Simulation summary

crystal	theory	volume [Å³ per atom]	expt.
L12 Pd3Pu	DFT (r2SCAN)	18	volume 16.94 Å³/atom (diffraction)